Values from experiment

In the laboratory, SrCuO2 (tetragonal, P4/mmm, Z = 1) shows a unit-cell volume of 52.98 Å³.
In the laboratory, CaCO3 (R-3c, hexagonal axes, 30 atoms per cell, diffraction) shows a unit-cell volume of 368.1 Å³.
According to lab measurements, Y (P63/mmc, 2 atoms per cell, diffraction) has a unit-cell volume of 66.37 Å³.
According to lab measurements, NaH2CSCl3O4 (P21/c, 48 atoms per cell, 291 K, diffraction) has a unit-cell volume of 767.6 Å³.
In the laboratory, IrO2 (rutile, P42/mnm, 6 atoms per cell) shows a unit-cell volume of 63.3 Å³.
According to lab measurements, LiEu3O4 (Pnma, 32 atoms per cell, diffraction) has a unit-cell volume of 464.2 Å³.
According to lab measurements, Hg2Zn2F6O (pyrochlore, Fd-3m, 88 atoms per cell) has a unit-cell volume of 1103 Å³.
In the laboratory, SmP3H5NO10 (P-1, 40 atoms per cell, diffraction) shows a unit-cell volume of 429.9 Å³.
According to lab measurements, K2IrF6 (hexagonal, P-3m1, 9 atoms per cell, X-ray powder diffraction) has a unit-cell volume of 134.9 Å³.
In the laboratory, YbVO4 (tetragonal, I41/amd, Z = 4) shows a unit-cell volume of 308.9 Å³.
According to lab measurements, Si (Fd-3m, 8 atoms per cell) has a unit-cell volume of 159.9 Å³.
In the laboratory, ZnS (4H, P63mc, Z = 4) shows a unit-cell volume of 156.1 Å³.
According to lab measurements, Zr (hcp (alpha), P63/mmc, 2 atoms per cell, 298 K, synchrotron energy-dispersive XRD) has a unit-cell volume of 46.58 Å³.
In the laboratory, Mn2H2SO6 (C2/c, 44 atoms per cell, diffraction) shows a unit-cell volume of 468.9 Å³.
In the laboratory, Nb3Os (A15, Pm-3n, 8 atoms per cell) shows a unit-cell volume of 135.4 Å³.
According to lab measurements, WSi2 (tetragonal, I4/mmm, 6 atoms per cell) has a unit-cell volume of 81.81 Å³.